r²SCAN run on PbF2 in Fm-3m, at 20 GPa finished: theoretical band gap Eg = 4.7 eV; vs lab value: PbF2 (cubic, Fm-3m) at ambient pressure: band gap 5.0 eV
PBE run on AgPO₃ (silver metaphosphate) in #119 finished: theoretical band gap Eg = 2.7 eV
r²SCAN run on La₂CeO₅ in #15 finished: theoretical band gap Eg = 2.5 eV
PBE run on Pb2SSe in R-3m, (11-20) surface, 8.6 Å film finished: theoretical band gap Eg = 1.3 eV; vs lab value: bulk PbS0.5Se0.5 (alloy, Fm-3m): band gap 0.33 eV (300 K)
PW91 run on InGaSb₂N₄ in #82 finished: theoretical band gap Eg = 0.0 eV
PBE+D3(BJ) run on silver subfluoride (Ag₂F), +1% axial strain in the [1-100] direction finished: theoretical band gap Eg = 0.0 eV; vs lab value: unstrained Ag2F (hexagonal, P-3m1): band gap 0 eV (a metal, no gap)
an optimally tuned hybrid with spin-orbit coupling run on AsPO₄ in #62 finished: theoretical band gap Eg = 7.9 eV
r²SCAN run on Na₂O (sodium oxide) in #225, pressure: 2.5 GPa finished: theoretical band gap Eg = 2.8 eV